Compound, Space group, Case, observed, Theory, Remark, Result
"ZnTe:Li ([Li] = 10^19 cm⁻³, growth temperature 800 °C, anion share 1)", -, -, -, VASP (PBEsol), -, log10 of the p-type carrier density in 1/cm³ 19.25; acceptor binding energy 0.0447 eV; solute supersaturation Δμ -0.536 eV
SnGeSe2, P21/m, "sheet, 3 layers", -, rev-vdW-DF2, -, cleaving energy 0.46 J m-2
gamma-silver sulfide iodide, -, -, volume 23.27 Å³/atom (diffraction), r2SCAN+rVV10, -, volume per atom 23.0 Å³ per atom
ordered Mg0.5Zn0.5Se0.25Te0.75, "Pm, #6", "substitutional Sb impurity at the Te site (site 3 of 3), (001) biaxial strain ε = +2% ({0001} in hexagonal indices), substitution fraction 1/12", -, PBEsol+D3, doubtful: it includes the strain energy of another functional's geometry, ΔE_sub 2.17 eV